Simulation summary

r²SCAN with HSE06 band edges gives TaV<sub>2</sub> on top of AlN(000-1) (remark: this method failed its lab check) an electron barrier of 1.86 eV and a hole barrier of 3.75 eV. DFT (r2SCAN) gives Ba3HfS5 in I4/mcm a r2SCAN gap without the coupling of 1.92 eV. r²SCAN+rVV10 gives Y3GeTaCl5 in P21/m a formation energy of -1.99 eV per atom. DFT (LDA) predicts that ferberite (FeWO<sub>4</sub>) has a spin moment of Fe of 3.10 μB. As measured, it has an ordered moment of 4.75 μB (for Fe, at 30 K, by neutron diffraction, on a powder). hybrid DFT (HSE06) gives VMoN2 in P312 a volume of 9.1 Å³ per atom. DFT (r2SCAN) gives La3Ru2Ga2 in P21/m a shear modulus of 22 GPa and a Young's modulus of 60 GPa. DFT (r2SCAN) gives Ca1 Ge2 Ir1 Mg1 in I-4m2, No. 119 a reflectance (450 nm) of 41 %, a reflectance (550 nm) of 44 %, a reflectance (633 nm) of 41 % and a reflectance (650 nm) of 41 %. PET-OMat-S (machine-learned potential) gives Ru2RhAl3 in Cmmm a formation energy of -0.81 eV per atom. r²SCAN+SOC predicts that electrons in the conduction band of O4 Sn1 Zn2 in Cmmm, No. 65 has a Seebeck coefficient at 900 K (doping 1e+18 per cm³) of -439 μV/K, a Seebeck coefficient at 900 K (doping 1e+19 per cm³) of -247 μV/K and a Seebeck coefficient at 900 K (doping 1e+20 per cm³) of -93 μV/K. r²SCAN+SOC gives hole carriers in Mo1 O8 P2 in P2<sub>1</sub>2<sub>1</sub>2, No. 18 (remark: The holes are so heavy that they may hop rather than move in bands, which the calculation assumes) a highest power factor over relaxation time (300 K) of 1.5 ×10¹⁰ W/(m K² s), a highest power factor over relaxation time (600 K) of 0.87 ×10¹⁰ W/(m K² s) and a highest power factor over relaxation time (900 K) of 0.71 ×10¹⁰ W/(m K² s). AM05 predicts that HfZrO4 in Pmmn (remark: doubtful: it includes the strain energy of another functional's geometry) has a formation energy of -3.51 eV per atom. r²SCAN+rVV10 gives Y10Sb3Se7 in C2/m a plasma frequency of 4.38 eV, a rms Fermi velocity of 6.58 ×10⁵ m/s, a resistivity times mean free path of 18.0 ×10⁻¹⁶ Ω m², a lowest plasma frequency of 4.01 eV, a highest plasma frequency of 4.61 eV and a resistivity times mean free path along best axis of 16.4 ×10⁻¹⁶ Ω m². r²SCAN+rVV10 with HSE06 band edges predicts that Pb(111) on ZrO2(100) (polar orthorhombic hafnia structure) has an electron barrier of 1.23 eV. r²SCAN+rVV10 with HSE06 band edges gives a H<sub>i</sub> center in Ba1 Mg1 Te2 in Pnma, No. 62 a transition level above valence band (+1/-1) of 0.81 eV and a transition level below conduction band (+1/-1) of 1.14 eV. r²SCAN+U gives Li4Cu3Cr3Sb2O16 in Cm a formation energy of -1.76 eV per atom. DFT (r2SCAN) predicts that La1 Mg1 Sr1 in I4mm, No. 107 has a formation energy of 0.01 eV per atom.